formula & space group & system & lab value & functional & remark & maximum zone-center phonon frequency (no LO-TO splitting) [1/cm] \\
\hline
MgV2O6 & C2/m & -1.6% biaxial strain in the (010) plane & unstrained MgV2O6 (C2/m): highest zone-centre phonon 925 cm⁻¹ (powder, Raman) & HSE06 & without LO-TO splitting & 1063 \\
ordered In$_{0.2}$Al$_{0.8}$N & I$\bar{4}$m2, No. 119 & - & - & HSE06 & without LO-TO splitting & 835 \\
SrMgZn$_2$Si$_2$ & P$\bar{3}$m1, No. 164 & - & - & HSE06 & without LO-TO splitting & 308 \\
SiBiTe$_3$ & R$\bar{3}$, No. 148 & - & - & PET-OMat-S+D3(BJ) (machine-learned potential) & without LO-TO splitting & 476 \\
TaNb3C2N2 & P-6m2 & - & - & PET-OMat-S (machine-learned potential) & without LO-TO splitting & 715 \\
Rb$_3$BP$_2$ & C2/c, No. 15 & - & - & r²SCAN+rVV10 & without LO-TO splitting & 1136 \\
wolframite-type NiMoO$_4$ & - & +2% (010) biaxial strain, out-of-plane dimension fixed & unstrained NiMoO4 (P2/c): highest zone-centre phonon 852 cm⁻¹ (polycrystal, 295 K, Raman spectroscopy) & r2SCAN & not the ground state; without LO-TO splitting & 818 \\
VSn2S3Se3 & R3 & - & - & rVV10 & without LO-TO splitting & 348 \\
PdTa2O6 & Cmmm & - & - & SevenNet-0 (machine-learned potential) & without LO-TO splitting & 837 \\
ordered YP$_{0.75}$Sb$_{0.25}$ & Cmmm, No. 65 & - & - & PBEsol & without LO-TO splitting & 296 \\
RbCaRhF$_6$ & F$\bar{4}$3m, No. 216 & - & - & PBEsol & without LO-TO splitting & 563 \\
elpasolite Cs$_2$NaFeCl$_6$ & - & shear strain of +2.25% between the [001] and [110] directions & unstrained Cs2NaFeCl6 (Fm-3m): highest zone-centre phonon 299.7 cm⁻¹ (single crystal, 110 K, polarised Raman scattering) & PBEsol & without LO-TO splitting & 285 \\